Computed values

Calculations on Al1 N3 Sc2 (space group No. 71) with MACE-MPA-0 (machine-learned potential) yield an energy of formation of -1.63 eV per atom.
With PBE, we obtain for B1 Ba1 F5 (space group No. 31) an energy of formation of -3.37 eV per atom.
Calculations on ZnGeP2 (space group Pna21) with r²SCAN yield an energy of formation of -0.28 eV per atom. When ZnGeP2 (I-42d) is measured, the formation enthalpy is -96.7 kJ/mol, or -0.251 eV/atom.
With SevenNet-0 (machine-learned potential), we obtain for Cu1 Ir1 Ta2 (space group No. 139) an energy of formation of -0.19 eV per atom.
With r²SCAN, we obtain for Ir4 Li1 Ti2 (space group No. 123) an energy of formation of -0.55 eV per atom.
With r²SCAN, we obtain for C2 N1 Ru1 Ti2 (space group No. 164) an energy of formation of -0.74 eV per atom.
Calculations on Li4I3Cl (space group Pm-3m) with PBEsol yield an energy of formation of -1.46 eV per atom.
With r²SCAN, we obtain for Mg1 O2 Ti1 (space group No. 160) an energy of formation of -2.78 eV per atom.
With r²SCAN, we obtain for Ag3 Al4 Ni1 (space group No. 166) (remark: doubtful: it includes the strain energy of another functional's geometry) an energy of formation of -0.05 eV per atom.
Calculations on Ba1 Br6 Sc1 Tl1 (space group No. 4) with r²SCAN yield an energy of formation of -1.96 eV per atom.
Calculations on O5 S1 Ti1 (space group No. 63) with r2SCAN+D3 yield an energy of formation of -2.23 eV per atom. As measured, O5 S1 Ti1 (phase not stated) has a formation enthalpy of -1637 kJ/mol (298 K).
Calculations on Ba2 Cl1 N1 (space group No. 166) with PBE yield an energy of formation of -1.35 eV per atom.
With r²SCAN, we obtain for O7 P1 V1 Zr1 (space group No. 148) an energy of formation of -2.87 eV per atom.
Calculations on ordered MnSe₀.₂₅S₀.₇₅ (space group No. 156) with r²SCAN yield an energy of formation of -1.07 eV per atom.
With r²SCAN, we obtain for S2 Se1 Ti2 (space group No. 2) an energy of formation of -1.53 eV per atom.
With r²SCAN, we obtain for O1 Pt3 Zr5 (space group No. 193) an energy of formation of -1.47 eV per atom.
Calculations on C4 Nb3 Zr1 (space group No. 221) with LDA yield an energy of formation of -0.74 eV per atom.
Calculations on Ba2Ce2Mg2N5 (space group P-3m1) with PBEsol yield an energy of formation of -0.99 eV per atom.
Calculations on B2 Br8 S4 (space group No. 5) with r2SCAN+D4 yield an energy of formation of -0.30 eV per atom.
With r²SCAN, we obtain for Ba2 Bi1 F1 (space group No. 63) an energy of formation of -2.32 eV per atom.
With PBEsol, we obtain for O6 Sc2 W1 (space group No. 19) an energy of formation of -2.99 eV per atom.
With r2SCAN+rVV10, we obtain for Rb2HgTe2 (space group Cmc21) an energy of formation of -0.87 eV per atom.
Calculations on Al3 Ti1 (space group No. 123) with PBE yield an energy of formation of -0.17 eV per atom. In experiments on Al3 Ti1 (I4/mmm), the formation enthalpy is -35 kcal/mol (298 K).
With r²SCAN, we obtain for O13 Sb6 Zn1 (space group No. 146) an energy of formation of -1.46 eV per atom.
Calculations on Al12 Mo1 (space group No. 204) with r²SCAN yield an energy of formation of -0.11 eV per atom.
With r2SCAN+rVV10, we obtain for C2 O4 Zn1 (space group No. 14) an energy of formation of -1.37 eV per atom. Measurements on it find a formation enthalpy of -984.7 kJ/mol (powder).
With r2SCAN+U, we obtain for O3 U2 (space group No. 164) an energy of formation of -3.16 eV per atom.
With PBE, we obtain for P1 Tc1 Ti1 (space group No. 62) an energy of formation of -0.92 eV per atom.
With r2SCAN+rVV10, we obtain for Ba1 Be2 N2 (space group No. 26) an energy of formation of -0.91 eV per atom.
With r2SCAN+rVV10, we obtain for O3 Te1 Tl2 (space group No. 147) an energy of formation of -0.95 eV per atom.
With vdW-DF3-opt2, we obtain for Bi1 Lu1 Se3 (space group No. 12) an energy of formation of -1.07 eV per atom.
Calculations on Li4AlB6 (space group P-6m2) with r²SCAN yield an energy of formation of -0.19 eV per atom.